Calculated properties

Task: estimate the PBEsol+DMFT result for a (110)-oriented AgRh2Sc3 surface in P4/mmm (4.5 Å film).
Answer: γ 11.412 mJ/(mol K²)

Q: What does PBEsol+DMFT give for a sheet of TaNi2Te2 in Pnma (2 layers)?
A: The γ is 6.385 mJ/(mol K²).

Task: estimate the PBEsol+DMFT result for RuIrGe4 in P4/mmm.
Answer: γ 10.698 mJ/(mol K²)

Task: estimate the PBEsol+DMFT result for FeMn2CrZr2 in C2/m.
Answer: γ 71.16 mJ/(mol K²)

Task: estimate the PBEsol+DMFT result for IrRuLaAsP in Imm2.
Answer: γ 4.805 mJ/(mol K²)

Q: What does PBEsol+DMFT give for Cu3Ni6Ru5Co in P31m?
A: The γ is 60.81 mJ/(mol K²).

Task: estimate the PBEsol+DMFT result for Rh2TiSi in I4/mmm.
Answer: γ 4.000 mJ/(mol K²)

Q: What does PBEsol+DMFT give for CoLaGe in P4/nmm (-2.25% biaxial strain in the (001) plane)?
A: The γ is 10.191 mJ/(mol K²).

Task: estimate the PBEsol+DMFT result for WRh2Co in Ama2.
Answer: γ 13.256 mJ/(mol K²)

Q: What does PBEsol+DMFT give for SRO (SrRuO3) in P6_3mc (at 15 GPa)?
A: The γ is 19.270 mJ/(mol K²).
When SrRuO3 (Pnma) is measured, the Sommerfeld coefficient is 30 mJ/(mol K²) (from 1 to 7 K, by relaxation calorimetry, on a polycrystal).

Q: What does PBEsol+DMFT give for V2GaB in P63/mmc?
A: The γ is 3.796 mJ/(mol K²).

Q: What does PBEsol+DMFT give for VNbTiN3 in Cm?
A: The γ is 12.360 mJ/(mol K²).

Task: estimate the PBEsol+DMFT result for V6C3B in R3.
Answer: γ 17.23 mJ/(mol K²)

Q: What does PBEsol+DMFT give for MoSi2 in P4/mmm?
A: The γ is 4.491 mJ/(mol K²).
In experiments on MoSi2 (I4/mmm), the Sommerfeld coefficient is 0.57 mJ/(mol K²) (low-temperature specific heat).

Q: What does PBEsol+DMFT give for a (010)-oriented ordered Mg0.5Zn1.5Rh surface in P2_1/m (4.0 Å film)?
A: The γ is 3.429 mJ/(mol K²).

Task: estimate the PBEsol+DMFT result for RuLaCs2O6 in I4/mmm.
Answer: γ 24.64 mJ/(mol K²)

Task: estimate the PBEsol+DMFT result for Ti4CdAg in P4/mmm.
Answer: γ 12.054 mJ/(mol K²)

Task: estimate the PBEsol+DMFT result for Mo3GaC2 in P63/mmc.
Answer: γ 10.626 mJ/(mol K²)

Q: What does PBEsol+DMFT give for RuCoNi2 in R-3m?
A: The γ is 47.32 mJ/(mol K²).

Task: estimate the PBEsol+DMFT result for Mo4Ta5 in I4/mmm.
Answer: γ 14.994 mJ/(mol K²)

Q: What does PBEsol+DMFT give for Rh12NbHf3 in Im-3m (at 8 GPa)?
A: The γ is 27.68 mJ/(mol K²).

Q: What does PBEsol+DMFT give for HfMoSi2C4 in P3m1 (+2% biaxial strain in the (0001) plane)?
A: The γ is 7.600 mJ/(mol K²).

Task: estimate the PBEsol+DMFT result for NiBa4P in P2/m.
Answer: γ 8.760 mJ/(mol K²)

Q: What does PBEsol+DMFT give for AgCo4Nb in F-43m?
A: The γ is 45.342 mJ/(mol K²).